First-principles data

TaTi₃C₂ in No. 166 by AM05 (remark: doubtful: it includes the strain energy of another functional's geometry) => ΔHf -0.67 eV atom⁻¹
SnPbSe₂ in No. 123, (001) plane strained biaxially by +0.8% by PBEsol => lowest q = 0 optical phonon frequency ν_opt (minus sign if imaginary) -37.29 cm⁻¹
AlSiP in No. 156, P-site S, 1b site (1/3, 2/3, 0.09) by HSE06 => donor level (0/+1) above Ev 1.61 eV, donor level (0/+1) below Ec 0.04 eV
Al₄CdCa in No. 216 by AM05 => average DOS within approximately ±0.2 eV of the Fermi level 0.493 states/eV per atom
ordered CaGe₀.₅Si₀.₅ in No. 11 by r2SCAN => ΔHf -0.68 eV atom⁻¹
NiSrH₃ in No. 63 by r2SCAN => mass density 4.27 g/cm³, decomposition energy (negative if stable) 17 meV/atom, E_coh per atom 3.16 eV atom⁻¹
CuLaTe₂ in No. 14 by r²SCAN+rVV10 => electron effective mass along a direction 7° from [100] 0.22 m_e, electron effective mass along b 0.41 m_e, electron effective mass me* at 7° from the (001) normal 0.56 m_e
Ag₃Na₄RbF₁₂ in No. 204 by HSE06 => theoretical Eg 0.00 eV
CuCeCaSe₃ in No. 63 by r²SCAN+rVV10 => magnetic moment 0.00 Bohr magnetons per atom
OsPa₃Cs₂O₁₂ in No. 166 by r2SCAN => Os atomic magnetic moment μ(Os) 0.40 Bohr magnetons
GdK₂Cl₅ in No. 62 by Boltzmann equation in r²SCAN+rVV10 => wave-like tunneling fraction of the lattice thermal conductivity at 300 K from the Boltzmann transport equation with r2SCAN 30.15 %, mean relative phonon linewidth at 300 K (BTE, r2SCAN) 4.10 %
PbInIr₂ in No. 123 by HSE06 => lowest q = 0 optical phonon frequency ν_opt (minus sign if imaginary) 58.52 cm⁻¹
RhNaSSe in No. 160 by PET-OMAD-S (machine-learned potential) => ΔHf -0.73 eV atom⁻¹
InTlBrCl in No. 160 by r²SCAN+rVV10 => mean atomic volume 33.2 A^3/atom
Ga₃Co₄Ti in No. 139 by r2SCAN => mass density 8.53 g/cm³, decomposition energy (negative if stable) 5 meV/atom, E_coh per atom 4.36 eV atom⁻¹, total DOS at the Fermi energy 0.28 per eV per atom
CoPt2Al4 in R-3m, (10-11) surface, 10.7 Å film by vdW-DF3-opt1 => workfunction 4.31 eV
GaScMnS₄ in No. 74 by r2SCAN => magnetic moment 0.00 Bohr magnetons per atom
Sc₂Si in No. 13 by r2SCAN (remark: the magnetic order is undecided) => magnetic moment 0.01 Bohr magnetons per atom
HgRh(SO4)2 in P-1 by r2SCAN => energy above the convex hull 77 meV/atom, E_coh per atom 3.96 eV atom⁻¹, mass density 5.07 g/cm³, E_form (SOC) -1.072 eV atom⁻¹
AgRh₅ in No. 123, at a pressure of 4 GPa by HSE06 => lowest q = 0 optical phonon frequency ν_opt (minus sign if imaginary) 83.87 cm⁻¹
CeLa₂Cs₃S₆ in No. 12 by r²SCAN+rVV10 shifted to the HSE06 gap => n(0) 1.99, high-frequency dielectric constant 3.97, refractive index at 589 nm 2.04, long-wavelength birefringence 0.064, optical anisotropy Δn (589 nm) 0.073, Abbe value 27
Sr3MgPtO6 in R-3c, Pt vacancy, in the growth that favours it most by r²SCAN with HSE06 band edges => formation energy with the Fermi level at midgap 2.21 eV
K₂TeBr₄I₂ in No. 87 by HSE06 => lowest q = 0 optical phonon frequency ν_opt (minus sign if imaginary) 12.71 cm⁻¹
ordered CuIn₀.₅Ga₀.₅Te₂ in No. 82 by HSE06 => theoretical Eg^dir 1.208 eV; vs expt.: CuIn0.5Ga0.5Te2 (alloy, I-42d): band gap 1.27 eV (film, optical absorption)